## Cl6Cs2IrK in No. 225, element: Cs
a learned potential, harmonic, on a structure that the potential relaxed and DFT didn't results
ω_upper/ω_lower of the lowest phonon gap (MLIP, 1 if none): 1.71
zero-point vibrational energy (ZPVE) from a machine-learning interatomic potential: 26.9 meV atom⁻¹
S_vib (298 K, MLIP): 421 J/(mol K)
Cs-projected average phonon frequency ⟨ω⟩ (ML potential): 46 cm⁻¹
single-axis rms vibrational amplitude of cesium at 298 K with a machine learning interatomic potential: 0.176 Å

## ordered Na1.75Li0.25Se in No. 215
GGA-PBEsol results
mean clamped-ion dielectric constant: 4.014
coefficient of linear expansion at room temperature averaged over the three principal axes: 27.55 ×10⁻⁶ K⁻¹
mode-averaged Grüneisen parameter at room temperature: 1.371
heat capacity at constant pressure (300 K): 73.86 J/(mol K)
entropy at 298.15 K: 108.33 J/(mol K)
static refractive index n(0) averaged over directions: 2.003

## CeCoSi2 in No. 63
PBEsol, quasi-harmonic to first order, at constant pressure results
isobaric heat capacity Cp at room temperature (PBEsol): 93.2 J/(mol K)

## Ba2BrH3 in No. 164
r2SCAN, quasi-harmonic to first order, at constant pressure results
r2SCAN isobaric heat capacity at room temperature: 108.6 J/(mol K)

## vacancy-ordered double perovskite Cs2I6Pt, element: Cs
a learned potential, harmonic, on a structure that the potential relaxed and DFT didn't results
ω_upper/ω_lower of the lowest phonon gap (MLIP, 1 if none): 1.41
zero-point vibrational energy (ZPVE) from a machine-learning interatomic potential: 15.3 meV atom⁻¹
S_vib (298 K, MLIP): 474.3 J/(mol K)
Cs-projected average phonon frequency ⟨ω⟩ (ML potential): 52 cm⁻¹
single-axis rms vibrational amplitude of cesium at 298 K with a machine learning interatomic potential: 0.169 Å

## θ-NTa
GGA-PBEsol results
entropy at 298.15 K: 33.84 J/(mol K)
measured: NTa (phase not stated): standard entropy = 42.677 J/(mol K) (298 K)

## AlDy2Si2 in No. 71
PBEsol, quasi-harmonic to first order, at constant pressure results
isobaric heat capacity Cp at room temperature (PBEsol): 117.5 J/(mol K)

## bcc Ta
GGA-PBEsol results
coefficient of linear expansion at room temperature averaged over the three principal axes: 6.793 ×10⁻⁶ K⁻¹
mode-averaged Grüneisen parameter at room temperature: 1.807
heat capacity at constant pressure (300 K): 25.44 J/(mol K)
entropy at 298.15 K: 41.21 J/(mol K)
measured: linear thermal expansion coefficient = 6.5 10⁻⁶/K (bcc, 293 K), Grüneisen parameter = 1.69 (at normal volume (V/V0 = 1)), heat capacity = 25.7 J/(mol K) (bcc, 298 K), standard entropy = 41.5 J/(mol K) (298.15 K, evaluated compilation)

## Si
GGA-PBE results
coefficient of linear expansion at room temperature averaged over the three principal axes: 2.926 ×10⁻⁶ K⁻¹
mode-averaged Grüneisen parameter at room temperature: 0.480
heat capacity at constant pressure (300 K): 20.08 J/(mol K)
entropy at 298.15 K: 19.51 J/(mol K)
measured: linear thermal expansion coefficient = 2.5 10⁻⁶/K (fcc, 293 K), Grüneisen parameter = 0.44 (298 K, heat capacity taken from Debye model, expansion and bulk modulus), heat capacity = 20 J/(mol K) (at STP), standard entropy = 18.83 J/(mol K) (298.15 K)

## ordered Hf0.5Ti0.5B2 in No. 191
PBEsol, quasi-harmonic to first order, at constant pressure, with the electrons' part, if any results
isobaric heat capacity Cp at room temperature (PBEsol): 46.5 J/(mol K)

## GaGeTe2Zr2 in No. 115
PBEsol, harmonic, at constant volume results
constant-volume heat capacity at 298 K (PBEsol, harmonic approximation): 142.8 J/(mol K)

## Hf4TiZr in No. 187
PET-OMat, harmonic (on a structure that the potential relaxed and DFT didn't) results
ω_upper/ω_lower of the lowest phonon gap (MLIP, 1 if none): 1
zero-point vibrational energy (ZPVE) from a machine-learning interatomic potential: 21.0 meV atom⁻¹
S_vib (298 K, MLIP): 254.4 J/(mol K)
harmonic vibrational heat capacity at T = 298 K using a machine-learning force field (MLFF): 145.2 J/(mol K)

## K2O6SbTa in No. 225, element: Sb
r2SCAN, harmonic results
upper bound over lower bound of the lowest forbidden phonon frequency range (DFT-r2SCAN, 1 if there is none): 1.17
zero-point energy (ZPE) calculated with r2SCAN: 63.4 meV atom⁻¹
DFT (r2SCAN) vibrational entropy at T = 298 K: 196 J/(mol K)
mean vibration frequency of antimony atoms with the r²SCAN meta-GGA: 251 cm⁻¹
mean force constant of Sb (r2SCAN): 544 N/m
square root of the one-axis MSD of antimony atoms at 0 K calculated with the r²SCAN functional: 0.026 Å

## BeO6PV in No. 1
a learned potential, harmonic, at constant volume, on a structure that the potential relaxed and DFT didn't results
harmonic vibrational heat capacity at T = 298 K using a machine-learning force field (MLFF): 138.6 J/(mol K)

## Mo
GGA-PBE results
coefficient of linear expansion at room temperature averaged over the three principal axes: 5.420 ×10⁻⁶ K⁻¹
mode-averaged Grüneisen parameter at room temperature: 1.702
heat capacity at constant pressure (300 K): 23.95 J/(mol K)
entropy at 298.15 K: 29.56 J/(mol K)
measured: linear thermal expansion coefficient = 4.9 10⁻⁶/K (bcc), Grüneisen parameter = 1.57 (293 K, from expansion), heat capacity = 24.1 J/(mol K) (solid), standard entropy = 6.83 cal/(mol K) (298 K, low-temperature calorimetry)

## Ag2AlSc in No. 225
GGA-PBEsol results
frequency of the lowest Γ-point optical mode (negative values denote imaginary frequencies): 99.07 cm⁻¹
coefficient of linear expansion at room temperature averaged over the three principal axes: 14.76 ×10⁻⁶ K⁻¹
mode-averaged Grüneisen parameter at room temperature: 2.063
heat capacity at constant pressure (300 K): 98.28 J/(mol K)
entropy at 298.15 K: 150.16 J/(mol K)

## Ba2BiI in No. 166
a learned potential, quasi-harmonic to first order, at constant pressure, on a structure that the potential relaxed and DFT didn't results
Cp at room temperature (MLIP): 101.2 J/(mol K)

## Bi2Th in No. 129
PET-OMat, quasi-harmonic to first order, at constant pressure, on a structure that the potential relaxed and DFT didn't results
Cp at room temperature (MLIP): 75.0 J/(mol K)

## NiSe2Zr in No. 156
PBEsol, harmonic, at constant volume results
constant-volume heat capacity at 298 K (PBEsol, harmonic approximation): 93.2 J/(mol K)

## BaTl4 in I4/mmm, element: Ba
PET-MAD, harmonic (on a structure that the potential relaxed and DFT didn't) results
ω_upper/ω_lower of the lowest phonon gap (MLIP, 1 if none): 1.12
zero-point vibrational energy (ZPVE) from a machine-learning interatomic potential: 11.0 meV atom⁻¹
S_vib (298 K, MLIP): 300.0 J/(mol K)
harmonic vibrational heat capacity at T = 298 K using a machine-learning force field (MLFF): 123.5 J/(mol K)
Ba-projected average phonon frequency ⟨ω⟩ (ML potential): 49 cm⁻¹
single-axis rms vibrational amplitude of barium at 298 K with a machine learning interatomic potential: 0.181 Å

## AlNi in No. 187
GGA-PBEsol results
frequency of the lowest Γ-point optical mode (negative values denote imaginary frequencies): 221.7 cm⁻¹
coefficient of linear expansion at room temperature averaged over the three principal axes: 11.76 ×10⁻⁶ K⁻¹
linear thermal expansion coefficient perpendicular to the c axis at room temperature: 13.80 ×10⁻⁶ K⁻¹
linear thermal expansion coefficient parallel to the c axis at room temperature: 7.681 ×10⁻⁶ K⁻¹
mode-averaged Grüneisen parameter at room temperature: 1.789
heat capacity at constant pressure (300 K): 45.66 J/(mol K)
measured: AlNi (B2 (CsCl type), Pm-3m): linear thermal expansion coefficient = 15.1 10⁻⁶/K; AlNi (Pm-3m): heat capacity = 10.984 cal/(mol K) (298 K)

## AgRbS in No. 194
r2SCAN+rVV10, harmonic results
upper bound over lower bound of the lowest forbidden phonon frequency range (DFT-r2SCAN, 1 if there is none): 1.16
zero-point energy (ZPE) calculated with r2SCAN: 22.6 meV atom⁻¹
DFT (r2SCAN) vibrational entropy at T = 298 K: 129.0 J/(mol K)

## GdH6MnOs in No. 216, element: H
r2SCAN, harmonic results
upper bound over lower bound of the lowest forbidden phonon frequency range (DFT-r2SCAN, 1 if there is none): 1.12
zero-point energy (ZPE) calculated with r2SCAN: 132.8 meV atom⁻¹
DFT (r2SCAN) vibrational entropy at T = 298 K: 172.8 J/(mol K)
mean vibration frequency of hydrogen atoms with the r²SCAN meta-GGA: 1020 cm⁻¹
mean force constant of H (r2SCAN): 81 N/m
square root of the one-axis MSD of hydrogen atoms at 0 K calculated with the r²SCAN functional: 0.1635 Å

## ZrNb in P4/nmm
PET-OMAD, quasi-harmonic to first order, at constant pressure (on a structure that the potential relaxed and DFT didn't) results
Cp at room temperature (MLIP): 49.0 J/(mol K)